Calculated properties

| compound | space group | system | method | result | experiment |
|---|---|---|---|---|---|
| CsHgBrI2 (110) surface | P21/m, #11 | 10.2 Å film | HISS | computed energy band gap 4.02 eV | - |
| vanadium disilicide/H-terminated diamond(111) metal-semiconductor junction | - | - | r2SCAN | interfacial energy per unit area (γ_int) 1.24 J/m² | - |
| Ag2GaBSe4 | I-4 | Se vacancy, in the growth that favours it most | r2SCAN with HSE06 band edges | formation energy with the Fermi level at midgap 1.87 eV | - |
| CaGd2O4 | Cmcm, #63 | - | r2SCAN | Ca-site Vzz 3.85 ×10²¹ V/m²; ηQ(Ca) 0.72; absolute value of the nuclear quadrupole coupling constant of calcium 3.80 MHz; highest NQR transition frequency for Ca 0.769 MHz; Gd-site Vzz -12.6 ×10²¹ V/m²; ηQ(Gd) 0.70 | - |
| Sr2LaZn | P4mm | - | r2SCAN | logarithmic volume derivative of the magnetic moment -0.22; incompressibility K 20.9 GPa | - |
| film of cubic diiridium phosphide (100) on orthorhombic Ba3P4(010) | - | - | r2SCAN+rVV10 | minimum interfacial distance 2.27 Å; interface dipole potential step ΔV 2.32 eV | - |
| film of trigonal tantalum hemicarbide (0001) on hexagonal magnesium(0001) | - | - | r2SCAN+rVV10 | work of separation 3.36 J/m²; minimum interfacial distance 3.02 Å; Φ(film) − Φ(substrate) 1.16 eV | - |
| dibarium trisilicate | P21/c, #14 | - | HSE06 | ε∞ 2.60; optical index n 1.61; birefringence magnitude 0.025; reflectivity below the band gap 0.055; electronic dipole polarizability 17.0 Å³ per formula unit | refractive index 1.625 (powder, at 589 nm, middle principal value, immersion) |
| Ag6HgF12 | R-3 | - | r2SCAN | worst-axis resistivity scaling figure of merit ρ0 × λ 102 ×10⁻¹⁶ Ω m²; transport spin polarization -100 % | - |
| MgCdTe2 (30-1) surface | Cm, #8 | top layer MgCdTe2, then MgCdTe2, from the bulk band edges | r2SCAN+rVV10 | surface EA 3.80 eV | - |
| NbMoRu | P4/nmm, #129 | - | r2SCAN | N(EF) 0.65 per eV per atom | - |
| CaCuNiTe3 | P4/nmm | - | r2SCAN | magnetic moment 0.00 Bohr magnetons per atom | - |